Simulation summary

Bi₂Cu(SeO₃)₄ in P2₁/c, monoclinic was studied in r2SCAN and HSE06, where its electronic permittivity equals 3.77, its ionic permittivity equals 12.2, its refractive index equals 1.94, its birefringence equals 0.139, its reflectance below the gap equals 0.102 and its electronic polarisability equals 33.9 Å³ per formula unit. PS in P21/c was studied in r2SCAN+rVV10 shifted to the HSE06 gap, where its refractive index at long wavelengths equals 2.43, its electronic permittivity equals 5.88, its refractive index at 589 nm equals 2.56, its birefringence at long wavelengths equals 0.287, its birefringence at 589 nm equals 0.354 and its Abbe number equals 14. Pm-3m LiTl(100) on I4/mcm Ba3SiO5(001) was studied in r2SCAN+rVV10 with HSE06 band edges (remark: this method failed a lab check: a barrier's change between two metals on one substrate), where its electron barrier equals 2.17 eV and its hole barrier equals 2.77 eV. Within GGA-PBEsol, RbTaSCl₄ in C2, monoclinic (+1% biaxial strain in the (010) plane) is found to have a lowest optical phonon at the zone centre (negative if imaginary) of 27.62 cm⁻¹, a mean electronic relative permittivity of 3.745 and a long-wavelength refractive index (mean over directions) of 1.935. CaCuSeF in P4/nmm was studied in r²SCAN, where its electron density of states mass equals 0.31 m_e, its effective density of conduction states at 300 K equals 4.3e+18 per cm³, its distance to the next conduction band equals 0.90 eV, its hole mass equals 1.1 m_e, its hole density of states mass equals 4.6 m_e and its effective density of valence states at 300 K equals 2.4e+20 per cm³. Within optPBE-vdW, VNO₂F₆ in Cmmm, orthorhombic (at 3 GPa) is found to have a volume of 11.6 Å³ per atom. Within r²SCAN, BiMnS2Cl in Pnma is found to have an energy above hull of 0.0 meV/atom, a cohesive energy of 3.49 eV/atom, a density of 5.34 g/cm³ and a formation energy with spin-orbit coupling of -0.881 eV/atom. black sodalite (Na₄Al₃Si₃O₁₂) was studied in r²SCAN, where its mean on site force constant (Na) equals 40 N/m, its mean on site force constant (Al) equals 481 N/m, its mean on site force constant (Si) equals 764 N/m and its mean on site force constant (O) equals 343 N/m. Sr₃LaCu₂O₈ in Amm2, orthorhombic was studied in r²SCAN, where its interband ε2 (0.5 eV) equals 9.1, its interband ε2 (0.75 eV) equals 4.1, its interband ε2 (1 eV) equals 3.3, its interband ε2 (1.25 eV) equals 3.2, its interband ε2 (1.5 eV) equals 3.3 and its interband ε2 (2 eV) equals 4.0. TbErAg₂S₄ in Cmm2, orthorhombic was studied in r²SCAN, where its electron mass (along c) equals 0.44 m_e, its electron mass (along a) equals 0.47 m_e and its electron mass (along b) equals 1.0 m_e. Within r²SCAN, TlCuZrSe3 in Cmcm is found to have a net moment of 0.00 μB per atom. An indium-for-titanium substitution in rutile TiO₂ was studied in HSE (remark: further charges may be stable), where its emission width at 300 K (electron capture at charge 0) equals 0.70 eV. Within r²SCAN, ScCuZn₂ in Cmcm, orthorhombic is found to have a volume of 15.5 Å³ per atom. CdAlPSe in R3m was studied in HSE, where its lowest optical phonon at the zone centre (negative if imaginary) equals 67.12 cm⁻¹. Within r2SCAN+D3(BJ)-ATM, 2H-CuAlO2 in P63/mmc (-3.6% biaxial strain in the (11-20) plane, other dimensions held) is found to have a lowest optical phonon at the zone centre (negative if imaginary) of 42.14 cm⁻¹, a mean electronic relative permittivity of 5.409 and a long-wavelength refractive index (mean over directions) of 2.326. As measured, unstrained CuAlO2 (R-3m) has an electronic permittivity of 5.1 (single crystal, in the basal plane, fit to refractive-index dispersion from interference fringes). Within r²SCAN, TbBi₂O₄Cl in P4/mmm, tetragonal is found to have an electron mass (in the ab plane) of 0.25 m_e and an electron mass (along c) of 0.46 m_e.